DFT results

| Compound | Symmetry | Case | Theory | Result | experimental value |
|---|---|---|---|---|---|
| Ca$_3$Ga$_4$Mg$_2$ | C2/m | - | r²SCAN | plasma frequency ω$_p$ 3.48 eV; RMS Fermi velocity 5.42 ×10⁵ m/s; product of electrical resistivity ρ and carrier mean free path λ 23.5 ×10⁻¹⁶ Ω m²; minimum plasma energy ħω_p 2.86 eV; maximum plasma frequency 3.86 eV; ρλ along the most favorable axis 20.4 ×10⁻¹⁶ Ω m² | - |
| Co(C$_{10}$H$_8$N$_2$)(C$_2$O$_4$) | C2 | - | r2SCAN+rVV10 | highest lattice vibrational frequency 3179 cm-1; maximum ω$_{LO}$(Γ) 3179 cm-1; mean phonon frequency 1023 cm-1; Debye temperature from the mean phonon frequency 1963 K; maximum phonon gap 1481 cm-1; zero-point vibrational energy (ZPVE) 190.3 meV atom⁻¹ | - |
| B2 NiTi | Pm-3m | 4 GPa | r2SCAN-L | average volume per atom 13.2 A^3/atom | NiTi (P21/m) at ambient pressure: volume 13.68 Å³/atom (diffraction) |
| CuAlCl4 | I-4 | - | LDA+U | calculated energy gap 3.58 eV | CuAlCl4 (P-42c): optical gap 4.39 eV (powder, diffuse reflectance) |
| SrMgF4 | Cmc21 | Sc on Mg's site | r2SCAN with HSE06 band edges | (0/+) donor level above the valence band 8.05 eV; (0/+) donor level below the conduction band 1.08 eV; (−/0) acceptor level above the valence band 8.68 eV; (−/0) acceptor level below the conduction band 0.44 eV | - |
| anti-Ruddlesden-Popper Ba4Sb2O | I4/mmm | electrons | HSE06 with spin–orbit coupling | 300 K Seebeck coefficient when doped to 1e+18 carriers per cubic centimeter -329 uV/K; 300 K Seebeck coefficient when doped to 1e+19 carriers per cubic centimeter -149 uV/K; 300 K Seebeck coefficient when doped to 1e+20 carriers per cubic centimeter -44 uV/K | - |
| kesterite Cu2ZnGeS4 | I-4 | Cu vacancy, site 2c at 0 0.5 0.25 | HSE06 | (−/0) acceptor level above the valence band 0.07 eV; (−/0) acceptor level below the conduction band 1.83 eV | - |
| C$_6$Cs$_2$KMnN$_6$ | P2$_1$/c | - | r²SCAN | average Cs vibrational frequency ω$_{av}$ 45 cm-1; average K vibrational frequency ω$_{av}$ 124 cm-1; average Mn vibrational frequency ω$_{av}$ 303 cm-1; average C vibrational frequency ω$_{av}$ 673 cm-1; average N vibrational frequency ω$_{av}$ 485 cm-1 | - |
| La$_4$O$_7$Pd(0 1 0) surface | C2/m | La4O7Pd termination above La4O7Pd | r²SCAN | directionally averaged tensile surface stress 1.2 N/m | - |
| CaCuIrO$_5$ | P1 | - | r²SCAN | shortest Cu–O bond length 1.82 Å; shortest Ir–O bond length 1.85 Å; shortest Ca–O bond length 2.30 Å | - |
| Al$_5$As$_3$P$_2$ | C2 | - | r²SCAN | E$_{form}$ -0.68 eV atom⁻¹ | - |
| MnPo$_4$SnTl$_2$ | I-42m | - | r2SCAN+rVV10 | distance to the convex hull 0.0 meV atom⁻¹; E$_{coh}$ 2.91 eV atom⁻¹; density 8.72 g/cm³; E$_{form}$ (SOC) -0.153 eV atom⁻¹ | - |